DFT results

crystal; symmetry; system; method; remark; result; measured
Sr2AuN; Cmcm; -; DFT-r2SCAN; -; "heat capacity C_v at 50 K 42.4 J/(mol K); heat capacity C_v at 100 K 68.0 J/(mol K); heat capacity C_v at 200 K 87.6 J/(mol K); heat capacity C_v at 298 K 93.6 J/(mol K); heat capacity C_v at 600 K 98.0 J/(mol K); heat capacity C_v at 1000 K 99.2 J/(mol K)"; -
NbAuB; P-62m; -; PBEsol+DMFT; -; electronic specific-heat coefficient γ 8.082 mJ/(mol K²); -
YbNi2Zn3; P6/mmm; -; DFT-r2SCAN; -; "E above hull 19 meV atom⁻¹; cohesive energy 2.97 eV/atom; total density of states (TDOS) at E_F 0.63 per eV per atom; γ_band 8.94 mJ/(mol K²); density ρ 8.96 g/cc; formation energy per atom including spin-orbit coupling -0.361 eV/atom"; -
ZrW2Mo2C5; P3m1; -; PBEsol+DMFT; -; electronic specific-heat coefficient γ 8.25 mJ/(mol K²); -
FeNi2; Cm; -; DFT-r2SCAN; -; "E above hull 92 meV atom⁻¹; cohesive energy 4.69 eV/atom; total density of states (TDOS) at E_F 0.79 per eV per atom; γ_band 5.61 mJ/(mol K²); density ρ 8.74 g/cc"; FeNi2 (awaruite, Pm-3m): density = 8.1 g/cm³ (natural mineral, specific gravity, minor Co, S and SiO2)
Pt3Zn2; -; (0001)-oriented film, film thickness ~11 Å, {111}-oriented with respect to the parent cubic axes, Rh in place of the outermost Pt; PBEsol+DMFT; -; electronic specific-heat coefficient γ 14.365 mJ/(mol K²); -
ScNi3Si2; P6/mmm; -; r²SCAN, harmonic; -; "high-to-low edge ratio of the lowest-lying vibrational band gap at the r2SCAN level (1 if no gap opens) 1.18; E_ZPE (r2SCAN) 44.7 meV atom⁻¹; entropy of lattice vibrations at 298 K at the r2SCAN level 153.6 J/(mol K)"; -
PdSb3Se6; P21/m; -; r²SCAN+rVV10; -; "E above hull 61 meV atom⁻¹; cohesive energy 3.15 eV/atom; total density of states (TDOS) at E_F 0.23 per eV per atom; γ_band 5.4 mJ/(mol K²); density ρ 5.88 g/cc; formation energy per atom including spin-orbit coupling -0.240 eV/atom"; -
Pt2ZnIn2; P-3m1; -; DFT-r2SCAN; -; "E above hull 30 meV atom⁻¹; cohesive energy 4.11 eV/atom; total density of states (TDOS) at E_F 0.28 per eV per atom; γ_band 3.35 mJ/(mol K²); density ρ 12.25 g/cc; formation energy per atom including spin-orbit coupling -0.561 eV/atom"; -
Ba4InNbO8; Cmmm; -; DFT-r2SCAN; -; "vibrational entropy S_vib at T = 50 K 38 J/(mol K); vibrational entropy S_vib at T = 100 K 123 J/(mol K); vibrational entropy S_vib at T = 200 K 272 J/(mol K); vibrational entropy S_vib at T = 298 K 384 J/(mol K); vibrational entropy S_vib at T = 600 K 606 J/(mol K); vibrational entropy S_vib at T = 1000 K 780 J/(mol K)"; -
CaB2C14; Fmm2; -; first-order quasi-harmonic phonons in HSE06 (with r²SCAN's k-mesh correction); -; "α_L (directional avg., 300 K, HSE06) 3.6 ppm/K; linear expansion coefficient α averaged over 300–1000 K with the HSE06 hybrid functional 5.1 ppm/K; HSE06 Grüneisen parameter γ at 300 K 0.28; HSE06 thermal pressure coefficient at 300 K 0.38 MPa/K; HSE06 bulk modulus (Reuss average) at 300 K 36.0 GPa; constant-pressure heat capacity C_p at 300 K (HSE06) 165 J/(mol K)"; -
NbNi; P4/mmm; -; DFT-r2SCAN; -; "softest optical mode frequency at q = 0 (negative if unstable) 183.5 cm⁻¹; directionally averaged linear coefficient of thermal expansion (CTE) at 300 K 9.166 ppm/K; mode-averaged Grüneisen parameter at T = 300 K 1.963; heat capacity at constant pressure (300 K) 49.02 J/(mol K); 298.15 K entropy 65.30 J/(mol K)"; -
CoIn5; I4/mcm; (100) surface, 3.5 Å film; PBEsol+DMFT; -; electronic specific-heat coefficient γ 22.092 mJ/(mol K²); -
MnP-type cobalt arsenide (CoAs); -; -; r²SCAN, quasi-harmonic to first order, at constant pressure, with the electrons' part, if any; -; C_p(300 K) from r2SCAN 47.6 J/(mol K); -
Na5CaBr7; Cmcm; -; r²SCAN+rVV10; -; "heat capacity C_v at 50 K 147 J/(mol K); heat capacity C_v at 100 K 251 J/(mol K); heat capacity C_v at 200 K 303 J/(mol K); heat capacity C_v at 298 K 315 J/(mol K); heat capacity C_v at 600 K 321 J/(mol K); heat capacity C_v at 1000 K 324 J/(mol K)"; -
La2PdAg; P21/m; -; DFT-r2SCAN; -; "E above hull 17 meV atom⁻¹; cohesive energy 4.25 eV/atom; total density of states (TDOS) at E_F 0.92 per eV per atom; γ_band 8.68 mJ/(mol K²); density ρ 7.52 g/cc"; -
Ni5Sb2 with Fe on 6 of 20 Ni sites and In on 2 of 8 Sb sites; -; -; DFT-r2SCAN; it fails the test of stability; "(V_compound − V_elements)/V_elements -16.4 %; ΔH_f -0.0268 eV/atom; decomposition energy (compound minus competing phases) 0.16 eV/atom"; -
Zr2Fe3Sn; P63/mmc; -; DFT-r2SCAN; -; "E above hull 75 meV atom⁻¹; cohesive energy 5.02 eV/atom; total density of states (TDOS) at E_F 0.50 per eV per atom; γ_band 7.14 mJ/(mol K²); density ρ 7.86 g/cc; formation energy per atom including spin-orbit coupling -0.251 eV/atom"; -
CmCl3; P63/m; -; DFT-r2SCAN; -; "heat capacity C_v at 50 K 0.94 k_B per atom; heat capacity C_v at 100 K 1.98 k_B per atom; heat capacity C_v at 200 K 2.67 k_B per atom; heat capacity C_v at 298 K 2.84 k_B per atom; heat capacity C_v at 600 K 2.96 k_B per atom; heat capacity C_v at 1000 K 2.98 k_B per atom"; -
TaRh2Pt6; P42/mnm; -; DFT-r2SCAN; -; "E above hull 0.0 meV atom⁻¹; cohesive energy 6.31 eV/atom; total density of states (TDOS) at E_F 0.94 per eV per atom; γ_band 19.98 mJ/(mol K²); density ρ 19.07 g/cc; formation energy per atom including spin-orbit coupling -0.422 eV/atom"; -
TiCu2Al; Fm-3m; -; PBEsol+DMFT; -; electronic specific-heat coefficient γ 4.480 mJ/(mol K²); -
herbertsmithite (Cu3Zn(OH)6Cl2); -; -; DFT-r2SCAN; -; "vibrational entropy S_vib at T = 50 K 25 J/(mol K); vibrational entropy S_vib at T = 100 K 86 J/(mol K); vibrational entropy S_vib at T = 200 K 207 J/(mol K); vibrational entropy S_vib at T = 298 K 308 J/(mol K); vibrational entropy S_vib at T = 600 K 533 J/(mol K); vibrational entropy S_vib at T = 1000 K 724 J/(mol K)"; -
La2Pt3In4; Pnma; -; DFT-r2SCAN; -; "E above hull 0.0 meV atom⁻¹; cohesive energy 4.79 eV/atom; total density of states (TDOS) at E_F 0.44 per eV per atom; γ_band 9.36 mJ/(mol K²); density ρ 10.62 g/cc; formation energy per atom including spin-orbit coupling -0.937 eV/atom"; -
HfTi2NiPd3As4; Pm; -; DFT-r2SCAN; -; "E above hull 36 meV atom⁻¹; cohesive energy 4.78 eV/atom; total density of states (TDOS) at E_F 0.16 per eV per atom; γ_band 4.3 mJ/(mol K²); density ρ 8.72 g/cc; formation energy per atom including spin-orbit coupling -0.759 eV/atom"; -
Ca6PdAg2; Immm; -; DFT-r2SCAN; -; "E above hull 87 meV atom⁻¹; cohesive energy 2.74 eV/atom; total density of states (TDOS) at E_F 0.62 per eV per atom; γ_band 13.23 mJ/(mol K²); density ρ 3.46 g/cc"; -
half-Heusler TiRhBi; -; -; DFT-r2SCAN; -; "vibrational entropy S_vib at T = 50 K 11.7 J/(mol K); vibrational entropy S_vib at T = 100 K 35.7 J/(mol K); vibrational entropy S_vib at T = 200 K 76.2 J/(mol K); vibrational entropy S_vib at T = 298 K 103.8 J/(mol K); vibrational entropy S_vib at T = 600 K 154.5 J/(mol K); vibrational entropy S_vib at T = 1000 K 192.3 J/(mol K)"; -
Hf5Zn4Al; P4/mmm; -; DFT-r2SCAN; -; "E above hull 55 meV atom⁻¹; cohesive energy 4.37 eV/atom; total density of states (TDOS) at E_F 0.36 per eV per atom; γ_band 8.5 mJ/(mol K²); density ρ 11 g/cc; formation energy per atom including spin-orbit coupling -0.244 eV/atom"; -
MgZr2Ga9; P4/mmm; -; DFT-r2SCAN; -; "E above hull 71 meV atom⁻¹; cohesive energy 3.54 eV/atom; total density of states (TDOS) at E_F 0.41 per eV per atom; γ_band 11.5 mJ/(mol K²); density ρ 6.70 g/cc"; -
Co3Al4; R-3m; -; DFT-r2SCAN; -; "E above hull 69 meV atom⁻¹; cohesive energy 4.50 eV/atom; total density of states (TDOS) at E_F 0.32 per eV per atom; γ_band 5.25 mJ/(mol K²); density ρ 5.50 g/cc"; -
amorphous Hf-Si-O (cation ratio Hf:Si = 74:26); -; -; r²SCAN+rVV10; a learned potential made the glass; "S_vib at T = 300 K 2.25 k_B per atom; energy of zero-point motion 77.1 meV atom⁻¹"; -
Mg5S4Se; I4/mmm; -; DFT-r2SCAN; -; "softest optical mode frequency at q = 0 (negative if unstable) 84.92 cm⁻¹; directionally averaged linear coefficient of thermal expansion (CTE) at 300 K 15.49 ppm/K; mode-averaged Grüneisen parameter at T = 300 K 1.727; heat capacity at constant pressure (300 K) 232.4 J/(mol K); 298.15 K entropy 273.5 J/(mol K)"; -
cubic BaF2; Fm-3m; -; DFT-r2SCAN; -; "equilibrium volume at 300 K 20.17 A^3/atom; density at 300 K 4.81 g/cc; static bulk modulus 61 GPa; bulk modulus (0 K) 59 GPa; bulk modulus (300 K) 57 GPa; isobaric heat capacity at 300 K 71.7 J/(mol K)"; volume = 19.86 Å³/atom (diffraction), density = 4.83 g/cm³ (293 K), bulk modulus = 58.4 GPa, heat capacity = 71.1 J/(mol K) (300.7 K)